Computed values

We ran Boltzmann equation in the hybrid HSE06 on orthorhombic Cu2S4SnZn [Pmn2_1, orthorhombic] and found that its share of the lattice thermal conductivity that is tunnelling between modes at 300 K by the Boltzmann equation in HSE06 is 1.92 %, its ratio of the best direction's lattice thermal conductivity to the worst's at 300 K by the Boltzmann equation in HSE06 is 1.18, its lattice thermal conductivity in its worst direction at 300 K by the Boltzmann equation in HSE06 is 7.80 W/(m K), its mean width of the phonons, as a share of their frequency, in HSE06 at 300 K is 2.6 % and its mean lattice thermal conductivity in HSE06 at 300 K is 8.68 W/(m K). Measurements on Cu2S4SnZn (I-4) find a thermal conductivity of 5.1 W/(m K) (single crystal, 295 K, 3-omega method).

When rhombohedral CdHgSSe [R3m, rhombohedral] is calculated with Boltzmann equation in the hybrid HSE06, the share of the lattice thermal conductivity that is tunnelling between modes at 300 K by the Boltzmann equation in HSE06 is 2.68 %, the ratio of the best direction's lattice thermal conductivity to the worst's at 300 K by the Boltzmann equation in HSE06 is 1.33, the lattice thermal conductivity in its worst direction at 300 K by the Boltzmann equation in HSE06 is 1.86 W/(m K), the mean width of the phonons, as a share of their frequency, at 300 K by the Boltzmann equation in HSE06 is 3.06 % and the mean lattice thermal conductivity in HSE06 at 300 K is 2.27 W/(m K).